With DFT-r2SCAN, we obtain for Ba2LiAuAs2 in P-6m2 (+1% biaxial strain in the (10-10) plane) a cell length c of 9.098 Å, a mass density of 6.259 g/cm³, a ⟨d$_{NN}$⟩ of 2.918 Å, a minimum distance from As to its nearest neighbors of 2.633 Å, a maximum first-shell As–neighbour separation r$_{max}$ of 2.667 Å and a strain component in the direction normal to (10-10) of -0.547 %. With optB88-vdW, we obtain for Ba$_{2}$CoB$_{2}$O$_{6}$ in No. 166 (+3.6% biaxial strain in the (0001) plane) a theoretical band-gap energy of 0.0 eV. Calculations on WMo$_{3}$ in No. 65 with DFT-r2SCAN yield a W 5d electron count per atom (filled states) of 4.9, a band center ε_5d − E$_{F}$ of occupied W states of -3.17 eV, a Mo 4d electron count per atom (filled states) of 5.1 and a band center ε_4d − E$_{F}$ of occupied Mo states of -3.01 eV. Calculations on HfTi$_{4}$N$_{5}$ in No. 139 with DFT-r2SCAN yield an a-axis lattice constant of 3.045 Å, a cell length c of 21.56 Å, a mass density of 7.309 g/cm³ and a ⟨d$_{NN}$⟩ of 2.100 Å. Calculations on a Ge atom occupying a P lattice site (6-fold site) in RbKAuP in No. 38 (1 in 8) with DD-PBE0 yield a theoretical widest band gap in the vicinity of the Fermi level of 1.241 eV, a theoretical HOMO-LUMO gap of 1.241 eV, a total magnetic moment per cell of 1 μB and a highest spin magnetic moment among all atomic sites of 0.230 μB. With DFT-r2SCAN, we obtain for Mg$_{2}$Zn$_{3}$ in No. 64 a mean Mg Bader volume of 7.3 Å³ and a mean Zn Bader volume of 24.3 Å³. Calculations on CuInSiS$_{4}$ in No. 82 with DD-r²SCANH with spin-orbit coupling yield an E$_{g}$^dir − E$_{g}$ (DD-r2SCANH) of 0.05 eV. With DFT-r2SCAN, we obtain for Sr$_{2}$AuBiO$_{6}$ in No. 12 a formation enthalpy of -1.8 eV atom⁻¹. Calculations on a (010)-oriented surface of GdReB$_{4}$ in No. 55 (B termination above B and Gd) with DFT-r2SCAN yield a change in distance of the outermost B atoms from the slab midplane on relaxation of -0.18 Å. With DFT-r2SCAN, we obtain for BiZnIn2O6 in R3 an electron density-of-states effective mass of 1.3 mₑ, a conduction-band effective DOS at 300 K of 3.9e+19 cm^-3, an energy separation to the next conduction band of the same spin of 2.61 eV, a hole effective mass of 4.0 mₑ, a density of states effective mass of holes of 5.1 mₑ and a N$_{V}$ (300 K) of 2.9e+20 cm^-3. Calculations on SrMg$_{2}$Pt in No. 63 with DFT-r2SCAN yield a strontium 4d density of states at the Fermi energy per eV per strontium atom of 0.78 and a platinum 5d density of states at the Fermi energy per eV per platinum atom of 0.16. Calculations on CuAl$_{2}$AsSe$_{2}$ in No. 119 (at 600 K) with DFT-r2SCAN yield a Λ$_{median}$ of heat-carrying phonons of 37 nm, a median group velocity of heat-carrying phonons of 2.5 km/s and a median phonon scattering time for heat-carrying modes of 14 ps. Calculations on a dilute N atom occupying a S lattice site in Co$_{2}$Ta$_{9}$S$_{6}$ in No. 189 with DFT-r2SCAN (remark: with a chemical potential of -2.12 eV for the replaced atom) yield a solution energy referenced to the solute's elemental chemical potential of -1.65 eV. Calculations on the tetragonal TiAl(110)/antiferroelectric PbZrO$_{3}$(100) interface with r²SCAN+rVV10 (remark: this method failed a lab check: work of separation) yield an interfacial work of separation of 1.25 J m-2. With DFT-HSE06, we obtain for Ti3W5 in Im-3m (remark: doubtful: it includes the strain energy of another functional's geometry) a formation enthalpy of 0.1 eV atom⁻¹. With DFT-r2SCAN, we obtain for Na$_{2}$Dy$_{2}$B$_{2}$TeO$_{10}$ in No. 14 (remark: 4f levels left out) a dE_g/dP of 36.8 meV/GPa, a theoretical ∂E$_{g}$/∂(ln V) of -3.97 eV, a theoretical direct-gap volume deformation potential a$_{V}$ of -3.31 eV and a bulk modulus −V(∂P/∂V) of 108 GPa. Calculations on PbNiO$_{3}$ in No. 161 with r²SCAN+U shifted to the HSE06 gap yield a zero-frequency electronic refractive index of 2.52, a high-frequency dielectric constant of 6.33, an index of refraction n for 589 nm light of 2.82, a double refraction at long wavelengths of 0.149, a double refraction for 589 nm light of 0.241 and a photon energy hν at the 1 per micron onset of direct absorption of 1.34 eV. With DFT-r2SCAN, we obtain for MgZnS$_{2}$ in No. 115 a Mg root mean square displacement (1D RMSD) at 298 K of 0.108 Å, a Zn root mean square displacement (1D RMSD) at 298 K of 0.109 Å and a S root mean square displacement (1D RMSD) at 298 K of 0.099 Å. With DFT-r2SCAN, we obtain for FrAlSe$_{2}$ in No. 15 an E$_{g}$ (r2SCAN, no SOC) of 3.26 eV. Calculations on LiCrV(PO$_{4}$)$_{2}$(OH)$_{2}$ in No. 1 with r²SCAN+U yield a Cr quadrupolar coupling constant C$_{Q}$ (absolute value) of 2.10 MHz, a max. NQR freq. (Cr) of 1.18 MHz, a principal component of the electric field gradient at the vanadium site of 7.18 ×10²¹ V/m², a V quadrupolar asymmetry parameter η$_{Q}$ of 0.56, a V quadrupolar coupling constant C$_{Q}$ (absolute value) of 9.03 MHz and a max. NQR freq. (V) of 1.87 MHz. Calculations on TiFe$_{2}$Ni in No. 123 with DFT-r2SCAN yield an average volume per atom of 12 Å³ per atom. With mBEEF, we obtain for hexagonal Gd2O2S in P-3m1 a highest spin magnetic moment among all atomic sites of 6.828 μB. Experimentally, it has an ordered moment of 6.78 μB (powder, for Gd, 1.8 K, magnetisation plateau above 12 T). Calculations on a (311)-oriented surface of Sr$_{2}$PrSbO$_{6}$ in No. 225 with DFT-r2SCAN (remark: perhaps lowered by a distortion) yield a surface energy per unit area of 1.1 J m-2. With DFT-PBEsol, we obtain for a (010)-oriented surface of Tl$_{2}$Cu$_{2}$ZrS$_{4}$ in No. 12 (5.6 Å film) a surface energy per unit area of 0.5 J m-2.